Calculated properties

- AgZnPO₄ [P2₁/c]: r²SCAN with HSE06 band edges (remark: only lower bounds) Fermi-level limit for hole doping measured upward from the top of the valence band 1.08 eV, depth of the n-type pinning level below E_C 1.30 eV
- h-BN [P6₃/mmc], Va_B-C_N complex: PBE0 (remark: C_N–v_B(-3) may not be converged; C_N–v_B can rearrange into a lower defect) triple acceptor level (3−/2−) above E_v 5.50 eV
- Ag₅Rh₂F₁₂ [C2/m]: r2SCAN elastic constant C44 7.1 GPa, elastic constant C55 9.8 GPa, elastic constant C66 14.3 GPa, elastic constant C15 11.1 GPa, elastic constant C25 1.3 GPa, elastic constant C35 -5.1 GPa
- HfSnO₄ [Cmmm], Hf_Sn–Sn_Hf double antisite, charge: 0: r2SCAN close anti-site pair energy 0.23 eV
- KLiZrO₃ [Cmcm]: r2SCAN abs(C_Q) for Li 0.121 MHz, highest pure quadrupole resonance frequency of lithium 0.065 MHz, EFG tensor eigenvalue V_zz for Zr 8.31 ×10²¹ V/m², EFG asymmetry parameter η at the Zr site 0.87, abs(C_Q) for Zr 35.4 MHz, highest pure quadrupole resonance frequency of zirconium 9.55 MHz
- ZnCoPuO₆ [P3̄1c]: r²SCAN+U shifted to the HSE06 gap n_o(589 nm) 2.94, refractive index n_c at 589 nm 2.62
- Cs₂(N₃)Br [P4/mbm]: r²SCAN+rVV10 DOS effective mass m_d* of the conduction band 0.72 m_0, 300 K effective density of conduction-band states N_C 1.5e+19 cm^-3, spacing of the two lowest CBs 0.16 eV, effective hole mass 3.8 m_0, density-of-states mass m_d* for holes 5.5 m_0, N_v at 300 K 3.2e+20 cm^-3
- Ba₂Au₆AlSi [Immm]: r2SCAN Ba 5d partial density of states at the Fermi level per eV per Ba atom 0.41, Au 5d partial density of states at the Fermi level per eV per Au atom 0.047, Al 3p partial density of states at the Fermi level per eV per Al atom 0.35, Si 3p partial density of states at the Fermi level per eV per Si atom 0.34
- single-layer palladium diselenide/zirconium ditelluride interface: r²SCAN+rVV10 work per unit area to rigidly separate the interface 0.265 J m-2, monolayer–substrate separation 3.268 Å, work function Φ of the contact 5.019 eV, vacuum level shift on adding the 2D layer 0.009 eV
- Rh₆AuIn₅ [Cmmm]: r2SCAN real part of the dielectric function at 633 nm -0.75, imaginary dielectric function ε_2(633 nm) 21
- YBiO₄ [C2/c]: PBEsol theoretical band gap 0.72 eV
- PtS [P4₂/m], +1.5% biaxial (001) strain at constant perpendicular cell length: GFN1-xTB (tight binding) lowest optical phonon frequency at Γ (imaginary shown as negative) 55.79 cm-1
- CsTlHgCl₄ [P2₁/m]: r²SCAN+rVV10 E_above_hull 36 meV per atom, energy of cohesion 2.69 eV atom⁻¹, crystal density 5.20 g/cm3, formation enthalpy with spin-orbit coupling -1.359 eV atom⁻¹
- amorphous As14Ge11Se48Te27: r²SCAN+rVV10 (remark: a learned potential made the glass; this method failed its lab check; its conductivities tend to be low) κ_AF at 300 K 0.125 W/mK, thermal diffusivity κ/(ρc) at 300 K 0.101 mm²/s
- YCuOSe [P4/nmm], Li_Cu center, 1 out of 8: evGW0@r²SCAN theoretical width of the largest electronic gap close to E_F 2.261 eV, theoretical gap between the highest occupied and lowest unoccupied levels 2.261 eV [experimental value: undoped YCuOSe (tetragonal layered LaCuOS-type, P4/nmm): band gap = 2.58 eV (powder, diffuse reflectance)]
- Hf₂ON₂ [P1], Fe_Hf center, Wyck. 1a, frac. coords. 0.04 0.25 0.78: r²SCAN with HSE06 band edges (remark: further charges may be stable) zero-phonon line for hole capture in charge state -2 1.87 eV, reorganisation energy λ for hole capture by a centre of charge -2 0.76 eV, average phonon energy for hole capture in charge state -2 46 meV, Huang–Rhys factor S (lower bound, hole capture, q = -2) 16.7, classical barrier ΔE_b for non-radiative hole capture in the -2 charge state 0.40 eV, PL band maximum ħω_max for radiative capture of a VBM hole in charge state -2 1.11 eV
- amorphous Te₀.₅Ge₀.₂₆As₀.₁₉Sn₀.₀₅: r²SCAN+rVV10 (remark: a learned potential made the glass) volumetric mass density 5.35 g/cm3
- cubic gallium arsenide (100)/cubic copper(I) bromide (100), fit 2: r²SCAN+rVV10 with dielectric-dependent hybrid r²SCAN band edges (remark: not checked against measurements) valence band offset E_v(GaAs) − E_v(CuBr) 0.29 eV, conduction band offset E_c(GaAs) − E_c(CuBr) -1.04 eV [experimental value: the interface of GaAs with CuBr: valence band offset = 0.85 eV (in size, photoemission), conduction band offset = 0.74 eV (CuBr's edge is the higher, photoemission)]
- BaSr7MnFe7O24 [R3m]: r²SCAN+U local magnetic moment on Mn 2.86 μ_B
- NaNb3O8 [P21/c]: r2SCAN K_0 107 GPa
- BeO [P4₂/mnm], +2.4% biaxial (001) strain at constant perpendicular cell length: PBEsol strain-induced change in total energy 10.74 meV per atom, mean in-plane stress (negative in compression) 10.34 GPa
- FrAgF5 [C2/m], +2% biaxial strain in the (010) plane: r2SCAN lowest optical phonon frequency at Γ (imaginary shown as negative) 39.91 cm-1
- Ca₄SnSe₅ [C2/m]: r²SCAN+rVV10 CBM effective mass 0.45 m_0
- Pb2UTeO8 [P21/c]: r²SCAN shifted to the HSE06 gap long-wavelength refractive index 2.11, high-frequency dielectric constant 4.47, refractive index at 589 nm 2.17, Δn (long-wavelength limit) 0.106, birefringence at 589 nm 0.103, reciprocal dispersive power 26
- K₄InPu₃O₁₂ [I4/mmm]: r²SCAN shifted to the HSE06 gap theoretical absorption onset relative to the band gap 0.06 eV, direct optical absorption onset E_onset at 10 μm⁻¹ 2.46 eV, direct optical absorption coefficient α at λ = 589 nm 6.3 per μm, theoretical maximum power conversion efficiency of a 0.5 μm thick solar cell from direct absorption 21.0 %
- Ca₃YHf₂As₆ [C2/m]: r2SCAN interband part of Im ε(ω) at a photon energy of 0.5 eV 13, interband part of Im ε(ω) at a photon energy of 0.75 eV 12, interband part of Im ε(ω) at a photon energy of 1 eV 6.3, interband part of Im ε(ω) at a photon energy of 1.25 eV 7.6, interband part of Im ε(ω) at a photon energy of 1.5 eV 14, interband part of Im ε(ω) at a photon energy of 2 eV 12
- Hg₂SBrCl [C2/m]: r²SCAN + SOC magnitude of the valence-band spin splitting 0.00 meV, coefficient α of the SOC-induced valence-band spin splitting 0.00 eV Å, spin splitting of the conduction band 0.00 meV, SOC-induced spin-splitting parameter α (conduction band) 0.00 eV Å
- Ba₂CaBi₂ [Cmc2₁]: r2SCAN (remark: signs depend on the cell's orientation) NLO coefficient d32 -32.5 pm/V, NLO coefficient d33 19.5 pm/V, NLO coefficient d31 0.32 pm/V
- Y2Co2In [Immm]: PBEsol+DMFT max. long-lived d moment (PM state) 0.319 μ_B, max. instantaneous d moment 1.486 μ_B, mass enhancement factor 1.432
- BaMn₂F₆ [P3̄1m]: r²SCAN+U ab-plane hole mass 7.5 m_0
- AcAmN₂ [R3̄m]: r2SCAN electronic density of states at the Fermi level N(E_F) 0.54 per eV per atom
- La₂Mg₃Ni₂Ga [Cm]: r2SCAN L* 81, a* coordinate in CIELAB color space -1, color parameter b* 1, colour coordinate C* (CIELAB) 1